Q: What does r2SCAN meta-GGA give for Zr4Zn2O [C2/m]?
A: The magnetic moment is 0.00 μB/atom.

Task: estimate the r2SCAN meta-GGA result for In2 Pd8 Te1 [P4/mmm].
Answer: plasma frequency 3.12 eV, rms Fermi velocity 4.90 ×10⁵ m/s, resistivity times mean free path 28.5 ×10⁻¹⁶ Ω m², lowest plasma frequency 3.04 eV, highest plasma frequency 3.28 eV and resistivity times mean free path along best axis 27.2 ×10⁻¹⁶ Ω m²

Q: What does r2SCAN+rVV10 give for Bi2Sn3Se6 [R-3m]?
A: The electron mass (in the ab plane) is 0.16 m_e and the electron mass (along c) is 1.2 m_e.

Task: estimate the HSE06 hybrid DFT result for CmCH [C2/m].
Answer: theoretical band gap 0.00 eV

Task: estimate the DFT (PBEsol) result for Cr2 In1 N3 Y6 [C2/m] (remark: not the ground state).
Answer: density of states within about 0.4 eV of the Fermi level 0.684 states/eV per atom, spin polarisation near the Fermi level 5.84 %, shear modulus (Hill average) 44.32 GPa, Young's modulus (Hill average) 111.4 GPa, highest zone-centre vibration of the computed cell 430.0 cm⁻¹ and largest spin moment on one atom 4.032 μB

Q: What does r2SCAN+rVV10 give for As1 Cd1 Sb1 Sn1 [Cc]?
A: The mean phonon frequency is 127 cm-1, the Debye temperature of the mean phonon frequency is 244 K, the widest phonon gap is 0 cm-1, the zero point energy is 23.7 meV/atom and the isochoric specific heat at 298 K is 0.224 J/(g K).

Q: What does rMS-RPBEl give for Ba2VO3 [C2/m] (on the lattice of Sr2VO3)?
A: The largest spin moment on one atom is 2.294 μB.

Q: What does r2SCAN meta-GGA give for Ag1 Ir1 O6 Te1 [P-31c]?
A: The electrons per atom (filled shells, Te 5p) is 1.3, the band centre from the valence band top (filled shells, Te 5p) is -6.76 eV, the electrons per atom (filled shells, O 2p) is 4.9 and the band centre from the valence band top (filled shells, O 2p) is -4.24 eV.

Q: What does DFT-LDA give for Mo3 Se2 Te6 Ti1 [P3m1] (-0.5% biaxial strain in the (0001) plane)?
A: The density of states within about 0.4 eV of the Fermi level is 0.323 states/eV per atom.

Q: What does PBEsol+DMFT give for B1 TiC?
A: The largest lasting moment of a d shell in the paramagnet is 0.045 μB, the largest instantaneous moment of a d shell is 1.484 μB and the mass enhancement of the quasiparticles is 1.038.

Q: What does r2SCAN meta-GGA give for In3Ga4P6As [Cm]?
A: The formation energy is -0.43 eV/atom.

Task: estimate the r2SCAN shifted to the HSE06 gap result for Nb2 Ru3 Sn2 [R3m].
Answer: theoretical onset above band gap 0.75 eV, onset of direct absorption at 10 per μm 1.69 eV, direct absorption at 589 nm 53 per μm and efficiency of an ideal solar cell 0.5 μm thick by direct absorption 11.6 %

Task: estimate the HSE06 hybrid DFT result for a (110) slab of Ge2 Mn1 Na1 O6 [C2/c] (top layer O, then MnO, from the bulk band edges).
Answer: surface electron affinity 4.29 eV

Q: What does r2SCAN with HSE06 band edges give for C on Ge's site in antifluorite Mg2Ge [Fm-3m] (in the growth that favours it most)?
A: The formation energy with Fermi level at valence band top (charge 0) is 1.71 eV.

Task: estimate the r2SCAN meta-GGA result for stannite-type Cu2HgSnSe4 (-2% biaxial strain in the (001) plane).
Answer: volume 24.4 Å³/atom
Experimentally, unstrained Cu2HgSnSe4 (I-42m) has a volume of 24.25 Å³/atom (diffraction).

Task: estimate the r2SCAN with HSE06 band edges result for a Br monovacancy in B6 Br1 Cs3 H12 Se4 [P63mc] (in equilibrium with the phases into which the crystal would decompose).
Answer: formation energy with Fermi level at valence band top (charge +1) -1.09 eV, formation energy with Fermi level at valence band top (charge 0) 3.09 eV and formation energy with Fermi level at valence band top (charge -1) 8.85 eV

Task: estimate the r2SCAN+rVV10 result for Pd2 Rh1 Te6 [P-31m].
Answer: states at the Fermi level 0.32 per eV per atom

Q: What does r2SCAN+U give for Co1 O4 Pd1 Rb2 [Amm2]?
A: The energy above hull is 77 meV/atom and the density is 4.06 g/cm³.

Task: estimate the HSE06+SOC result for free carriers (electrons) in Cu1 S3 Sc1 Sr1 [Cmcm].
Answer: Seebeck coefficient at 900 K (doping 1e+18 per cm³) -602 μV/K, Seebeck coefficient at 900 K (doping 1e+19 per cm³) -404 μV/K, Seebeck coefficient at 900 K (doping 1e+20 per cm³) -216 μV/K and Seebeck coefficient at 900 K (doping 1e+21 per cm³) -78 μV/K

Q: What does r2SCAN meta-GGA give for Al3 Ga1 La2 Pd4 [P-4m2]?
A: The elastic constant C11 is 155.1 GPa, the elastic constant C12 is 60.55 GPa, the elastic constant C13 is 92.05 GPa, the elastic constant C33 is 134.8 GPa and the elastic constant C44 is 21.82 GPa.

Task: estimate the r2SCAN meta-GGA result for Pt2 Ru3 V3 [Pmmm].
Answer: permittivity at 633 nm (ε1) 2.3 and permittivity at 633 nm (ε2) 44

Task: estimate the optB86b-vdW result for Au1 I2 K1 [P63/mmc].
Answer: formation energy -0.89 eV/atom

Q: What does r2SCAN+U shifted to the HSE06 gap give for Ca1 O3 U1 [Pmma]?
A: The refractive index at long wavelengths is 2.07, the electronic permittivity is 4.31, the refractive index at 589 nm is 2.19, the birefringence at long wavelengths is 0.101, the birefringence at 589 nm is 0.187 and the onset of direct absorption at 1 per μm is 2.42 eV.

Task: estimate the rev-vdW-DF2 result for an As-on-Se substitution (site 3 of 3) in Mo4 S1 Se7 [R3m] (1 in 14).
Answer: theoretical widest gap near the Fermi level 0.492 eV and theoretical gap between filled and empty levels 0.000 eV

Q: What does r2SCAN meta-GGA give for Ca2 Mn2 O2 S1 Se1 [Cm]?
A: The distance to the next valence band of its spin is 0.13 eV.

Task: estimate the r2SCAN+rVV10 with HSE06 band edges result for a S interstitial in Cd1 Hg1 S2 [Pna21].
Answer: unpaired electrons (charge +2) 0.00, unpaired electrons (charge +1) 1 and unpaired electrons (charge 0) 0.00

Task: estimate the DFT (PBEsol) result for Bi3 Co1 Mn1 [Cmmm] (+3.6% shear strain between [001] and [010]).
Answer: density of states within about 0.2 eV of the Fermi level 0.598 states/eV per atom, spin polarisation near the Fermi level -6.70 %, largest spin moment on one atom 3.658 μB, energy relative to the unstrained cell 0.548 meV/atom and shear stress 0.195 GPa

Q: What does r2SCAN+rVV10 give for Gd2 I2 K1 N1 O1 [Cmme]?
A: The volume is 25.9 Å³/atom.

Task: estimate the r2SCAN+rVV10 result for I41md NbP(101) on P63/mcm Sc5Si3(0001).
Answer: shortest distance across 2.36 Å

Task: estimate the r2SCAN meta-GGA result for Ca1 Pd1 Sn3 [I4mm].
Answer: unscreened plasma energy of free electrons 4.12 eV, least unscreened plasma energy over polarisations 3.62 eV, lowest plasmon 12.71 eV, sunlight absorbed by an opaque piece 38 %, daylight through a 10 nm film 17 % and width of hyperbolic range 0.00 eV

Q: What does DFT-LDA give for As1 Rb1 Zn1 [P-6m2]?
A: The lowest optical phonon at the zone centre (negative if imaginary) is 84.58 cm⁻¹.

Q: What does r2SCAN meta-GGA give for Ca1 Ga9 Mn2 [P6/mmm]?
A: The largest spin moment within a sphere is 2.31 μB.